DFT results

cubic zinc sulfide by r2SCAN => Pugh's ratio B/G 2.20, longitudinal sound velocity 5.53 km s⁻¹, vt 2.94 km s⁻¹, Debye sound velocity vD 3.29 km s⁻¹, Debye temperature TD 363 K, amorphous limit of the lattice thermal conductivity 0.87 W m-1 K-1 [experimental value: longitudinal speed of sound 5.4 km/s (from the elastic moduli and density), transverse speed of sound 2.78 km/s (from the shear modulus and density), Debye temperature 339 K (calorimetric, low-temperature heat capacity)]
Sc2Co2Si (C2/c) by r2SCAN => EFG tensor eigenvalue Vzz for Sc 3.17 ×10²¹ V/m², EFG asymmetry (Sc) 0.92, magnitude of the Sc quadrupole coupling constant 16.9 MHz, highest nuclear quadrupole resonance frequency of scandium 3.29 MHz, EFG tensor eigenvalue Vzz for Co 0.68 ×10²¹ V/m², EFG asymmetry (Co) 0.40
Sc2Se3 (scandium(III) selenide) (Fddd), 600 K by r2SCAN => 50% quantile of the κL-weighted phonon frequency distribution 45 1/cm, 90% quantile of the κL-weighted phonon frequency distribution 107 1/cm
AgCuAsS4 (I-4) by r2SCAN => magnitude of the S quadrupole coupling constant 31.5 MHz, highest nuclear quadrupole resonance frequency of sulfur 16.0 MHz
WPt9In2 (P4/mmm) by r2SCAN => theoretical electronic band gap 0.00 eV
ordered LiTe0.5S1.5(001) surface (P2_1/c), thickness t = 7.7 Å by LDA => VBM depth below vacuum 5.60 eV
PrCu3Fe4O12 (Im-3) by r2SCAN+U => electron density-of-states effective mass 27 m_0, NC (300 K) 3.5e+21 cm^-3, energy of the next same-spin conduction band above the lowest conduction band 0.00 eV, mh 2.2 m_0, effective hole mass for density of states calculations 5.5 m_0, effective density of states in the valence band at 300 K 3.2e+20 cm^-3
NbNi12Zn3 (P4/mmm) by r2SCAN => (ρλ)_max (worst transport axis) 32.0 ×10⁻¹⁶ Ω m², charge-current spin polarization Pj 19 %